Simulation summary

Within Boltzmann equation in the hybrid HSE06, orthorhombic Zn2SnGeN4 (No. 31) is found to have a share of the lattice thermal conductivity that is tunnelling between modes at 300 K by the Boltzmann equation in HSE06 of 0.41 %, a ratio of the best direction's lattice thermal conductivity to the worst's at 300 K by the Boltzmann equation in HSE06 of 1.18, a lattice thermal conductivity in its worst direction at 300 K by the Boltzmann equation in HSE06 of 42.31 W/(m K), a mean width of the phonons, as a share of their frequency, at 300 K by the Boltzmann equation in HSE06 of 0.58 % and a mean lattice thermal conductivity in HSE06 at 300 K of 47.2 W/(m K).
Within Boltzmann equation in the hybrid HSE06, orthorhombic Cu3Se2S (No. 63) is found to have a share of the lattice thermal conductivity that is tunnelling between modes at 300 K by the Boltzmann equation in HSE06 of 5.53 % and a mean width of the phonons, as a share of their frequency, in HSE06 at 300 K of 3.3 %.
rhombohedral Sn3Te4 (No. 166) was studied in Boltzmann equation in the hybrid HSE06+D3, where its share of the lattice thermal conductivity that is tunnelling between modes at 300 K by the Boltzmann equation in HSE06 equals 4.68 % and its mean width of the phonons, as a share of their frequency, at 300 K by the Boltzmann equation in HSE06 equals 1.54 %.
Within Boltzmann equation in the hybrid HSE06, cubic MgO (No. 216) is found to have a share of the lattice thermal conductivity that is tunnelling between modes at 300 K by the Boltzmann equation in HSE06 of 1.00 %, a ratio of the best direction's lattice thermal conductivity to the worst's at 300 K by the Boltzmann equation in HSE06 of 1.00, a lattice thermal conductivity in its worst direction at 300 K by the Boltzmann equation in HSE06 of 122.92 W/(m K), a mean width of the phonons, as a share of their frequency, at 300 K by the Boltzmann equation in HSE06 of 0.40 % and a mean lattice thermal conductivity in HSE06 at 300 K of 122.9 W/(m K). As measured, MgO (Fm-3m) has a thermal conductivity of 53 W/(m K) (300 K, time-domain thermoreflectance).
Within Boltzmann equation in the hybrid HSE06, trigonal SrGe4O9 (No. 150) is found to have a share of the lattice thermal conductivity that is tunnelling between modes at 300 K by the Boltzmann equation in HSE06 of 30.80 % and a mean width of the phonons, as a share of their frequency, in HSE06 at 300 K of 2.2 %.